Crystal, Symmetry, Case, Theory, Remark, Result, observed
In3Pd2Ba, Cmcm, -, DFT (r2SCAN), -, K0 66 GPa, -
neodymium bromide, Cmcm, 300 K, r2SCAN+rVV10, -, "lattice contribution to the thermal conductivity along a within one grain of size 100 nm 2.3 W/(m K); single-grain lattice thermal conductivity κl (b axis, 100 nm grain) 0.43 W/(m K); κL ∥ c (within one 100 nm grain) 2.1 W/(m K)", -
thallium pentaphosphide, Pmc21, n-type conduction, r2SCAN + spin-orbit coupling, -, thermoelectric power at 600 K and a carrier density of 1e+18 cm⁻³ -642 uV/K; thermoelectric power at 600 K and a carrier density of 1e+19 cm⁻³ -444 uV/K; thermoelectric power at 600 K and a carrier density of 1e+20 cm⁻³ -252 uV/K; thermoelectric power at 600 K and a carrier density of 1e+21 cm⁻³ -86 uV/K, -
CuBiAgO4, Imma, -, DFT (r2SCAN), -, average spin moment per Cu atom including induced moments 1 μB, -
Al3Tl2NaF12, R-3m, -, DFT (r2SCAN), -, bulk modulus −V(∂P/∂V) 43.2 GPa, -
Ti4Ag2O9, C2/m, -, r2SCAN + spin-orbit coupling, -, intrinsic σ/τ along the most conductive axis at 900 K 0.00014 ×10¹⁸ per Ω m s; undoped electrical conductivity over relaxation time along the second principal axis at 900 K 6.9e-06 ×10¹⁸ per Ω m s; undoped σ/τ along the least conducting axis at 900 K 5e-07 ×10¹⁸ per Ω m s, -
Ga4In3ScN8, Pm, "arsenic substituting for nitrogen (AsN) (site 8 of 8), on 1 of 16 sublattice sites", hybrid DFT (HSE06), -, computed maximum gap around the Fermi energy 1.399 eV; computed ε(lowest unoccupied) − ε(highest occupied) 1.399 eV, -
Ti5Si3(10-11)/Si(001) contact with C dopant atoms on interfacial Si sites, -, areal density 1.69 × 10¹⁴ cm⁻², hybrid DFT (HSE06), another sort of site lies lower; the contact is strongly strained; a lone dopant may differ; an idealized interface; the same calculation in r2SCAN failed its lab check, segregation energy relative to bulk silicon -1.14 eV; energy of segregation to the interface from within Ti5Si3 -1.41 eV; dopant energy difference (Ti5Si3 interior minus Si interior) 0.26 eV, -
SrSnSi3O9, P-6c2, "N on O's site, site 6k at 0.42 0.29 0.25", DD-RSH-CAM, -, acceptor level (0/1−) above Ev 4.67 eV; acceptor level (0/1−) below Ec 3.63 eV, -
Sc4AsSe4(110), I4/m, "outermost layer half a plane of As, subsurface Sc", DFT (r2SCAN), -, out-of-plane displacement of outer arsenic atoms (positive away from the slab centre) 0.01 Å, -
PtO2, R-3m, -, r2SCAN+rVV10, -, "computed smallest direct band-gap energy Eg,dir 2.28 eV; computed E_gap with SO coupling 1.63 eV", "PtO2 (P-3m1): band gap 1.8 eV (nanostructure, quoted from Jin et al.)"
SnSc5Si2, I4/mcm, -, DFT (r2SCAN), -, Drude plasma energy ħΩ_p 1.88 eV; root mean square (RMS) electron velocity on the Fermi surface 1.71 ×10⁵ m/s; interconnect figure of merit ρλ 27.2 ×10⁻¹⁶ Ω m²; lowest free-carrier plasma energy 1.83 eV; plasma frequency along the direction where it is highest 1.91 eV; product of bulk resistivity and mean free path (ρ0λ) along the optimal axis 26.5 ×10⁻¹⁶ Ω m², -
CuMgP, Pnma, magnesium-on-copper antisite defect (MgCu), hybrid DFT (HSE06), further charges may be stable, donor level (1+/0) above Ev 0.49 eV; donor level (1+/0) below Ec 0.00 eV, -
Co2NbScSb2, Pmn21, -, DFT (r2SCAN), -, "k²_max (thickness-shear mode) 2.4 %; maximum effective transverse piezoelectric coefficient e31,f 0.73 C/m2; highest figure of merit for piezoelectric energy harvesting 2.2 GPa", -
C13H13N3O, Pc, -, r2SCAN+rVV10, -, cell volume per atom 9 Å³/atom, -
Pd8Cu2Ge, C2/m, -, DFT (r2SCAN), -, mean net atomic charge of Pd from Bader analysis -0.14 e; mean net atomic charge of Cu from Bader analysis 0.27 e; mean net atomic charge of Ge from Bader analysis 0.55 e, -
orthorhombic TiTb2O5, -, -, DFT (r2SCAN), -, B/G ratio 2.10; P-wave velocity VP 5.99 km/s; transverse speed of sound 3.23 km/s; Debye-averaged speed of sound 3.61 km/s; θ_Debye 451 K; minimal lattice thermal conductivity (k_min) 1.2 W/(m K), -
Ga3KFr2F12, R-3m, -, DFT (r2SCAN), has imaginary modes, wavenumber of the most imaginary phonon mode -37 1/cm; largest phonon frequency in the Brillouin zone 636 1/cm; highest zone-centre LO frequency 636 1/cm, -
Ba2Cu2ThS5, C2/m, -, DFT (r2SCAN), -, modulus of the copper nuclear quadrupole coupling e²Qq/h 8.24 MHz; highest Cu NQR frequency 4.31 MHz; principal component of the electric field gradient at the thorium site 18.6 ×10²¹ V/m²; (Vxx − Vyy)/Vzz at the Th site 0.70; modulus of the thorium nuclear quadrupole coupling e²Qq/h 1402 MHz; highest Th NQR frequency 390 MHz, -
ZnBa2O2Cl2, C2/m, -, DFT-PBEsol, without LO-TO splitting, ω_max(Γ) 703 1/cm, -
ZnNi3Y2, Fmmm, -, DFT (r2SCAN), -, computed bandgap 0.0 eV, -
VWTe4, Cmm2, -, r2SCAN+rVV10, -, ρ 7.970 g/cm3; average nearest-neighbor distance ⟨dNN⟩ 2.687 Å; cell parameter a 3.589 Å; unit-cell parameter b 14.01 Å; lattice constant c 6.176 Å; avg. NN distance at the V site (6 neighbors) 2.687 Å, -
Ag2YLaAs4, P4mm, -, DFT (r2SCAN), -, unscreened free-electron (Drude) plasma energy 4.86 eV; lowest bare plasma energy over all polarisations 0.83 eV; lowest plasmon frequency 14.42 eV; solar absorptance at zero transmittance 48 %; light transmittance τv of a 10 nm layer 35 %; width of the photon-energy range with hyperbolic dispersion 1.10 eV, -
CaBi2Se4, R-3m, -, r2SCAN+rVV10, -, electron DOS mass mde 0.29 m_0; effective density of states in the conduction band at room temperature 4e+18 cm⁻³; energy separation between the two lowest conduction bands 0.35 eV; hole mass 0.60 m_0; density-of-states mass md* for holes 0.55 m_0; Nv at room temperature 1e+19 cm⁻³, -